Computed values

Q: What does DFT-PBE give for FeAs (iron arsenide) (space group F$\bar{4}$3m)?
A: The DOS near E$_{F}$ (about ±0.2 eV) is 0.901 states/eV per atom and the average electron speed at the Fermi level is 3.164 10⁵ m/s.

Experiment gives NiGe (Pnma) a volume of 13.40 Å³/atom (diffraction).
Task: estimate the DFT-r2SCAN result for orthorhombic NiGe (space group Pnma).
Answer: average volume per atom 13.3 Å^3/atom

Task: estimate the r²SCAN+rVV10 result for Cs4BaI6 (space group Immm).
Answer: ε(0) 7.0

In the lab, BeTe (F-43m) shows an electronic permittivity of 7 (zinc blende, 298 K, infrared reflection) and a refractive index of 2.65 (at 589 nm).
Task: estimate the DFT-PBE result for BeTe (beryllium telluride) (space group F$\bar{4}$3m).
Answer: average ε$_{∞}$ 7.541, polarization-averaged long-wavelength refractive index 2.746 and double refraction (n$_{e}$ − n$_{o}$) 0.000

Q: What does HSE06, on the structure from r²SCAN give for GaBr2O4(ClO2) (space group P1)?
A: The HSE06 electronic dielectric constant is 2.75.

Experiment gives Pd (Fm-3m) at ambient pressure a plasma energy of 5.5 eV.
Task: estimate the WC result for face-centered cubic palladium (at 4 gigapascals).
Answer: DOS near E$_{F}$ (about ±0.2 eV) 2.090 states/eV per atom, average electron speed at the Fermi level 3.034 10⁵ m/s, free-carrier plasma energy averaged over all directions 7.604 eV and mean ρ$_{0}$ × λ over crystal directions 4.015 10⁻¹⁶ Ω m²

In the lab, H2CdO2 (P-3m1) shows a refractive index of 1.7 (at 589 nm, least principal value).
Q: What does PBE+D3(BJ) give for H$_{2}$CdO$_{2}$ (space group P$\bar{3}$m1)?
A: The average ε$_{∞}$ is 3.530 and the polarization-averaged long-wavelength refractive index is 1.879.

Q: What does DFT-PBEsol give for ZnIn$_{2}$ (space group Fm$\bar{3}$m) (remark: doubtful)?
A: The electron-phonon coupling strength λ is 0.548.

Task: estimate the DFT-HSE06 result for Na2SrGeSe4 (space group I-42m).
Answer: calculated min. direct gap 2.65 eV

Q: What does r²SCAN+U give for Cs$_{2}$FeScO$_{4}$ (space group C2)?
A: The density ρ is 4.56 g cm⁻³ and the energy above the convex hull of competing phases is 9 meV/atom.

Task: estimate the DFT-PBEsol result for full-Heusler LiPd$_{2}$Ge.
Answer: DOS near E$_{F}$ (about ±0.2 eV) 0.443 states/eV per atom, average electron speed at the Fermi level 7.182 10⁵ m/s, free-carrier plasma energy averaged over all directions 7.034 eV and mean ρ$_{0}$ × λ over crystal directions 7.787 10⁻¹⁶ Ω m²

Q: What does DFT-r2SCAN give for LiMg$_{3}$Ge (space group P4/nmm)?
A: The density ρ is 2.33 g cm⁻³, the energy above the convex hull of competing phases is 91 meV/atom, the energy of cohesion is 2.29 eV per atom and the density of states at the Fermi level is 0.21 per eV per atom.

Q: What does DFT-PBEsol give for CaMg$_{2}$As$_{2}$ (space group P$\bar{3}$m1) (at 2 gigapascals)?
A: The ε(0) is 14.9.

Task: estimate the DFT-PBE result for Li2CaPbO4 (space group I-42m).
Answer: average volume per atom 13.0 Å^3/atom

Task: estimate the DFT-r2SCAN result for ScCu$_{2}$ (space group I4/mmm).
Answer: DOS near E$_{F}$ (about ±0.2 eV) 0.346 states/eV per atom and average electron speed at the Fermi level 5.419 10⁵ m/s

In experiments on unstrained ZnO (P63mc), the volume is 11.90 Å³/atom (293 K, diffraction).
Q: What does DFT-PBEsol give for ZnO (space group F-43m) (+2% uniaxial strain along [001])?
A: The average volume per atom is 11.8 Å^3/atom.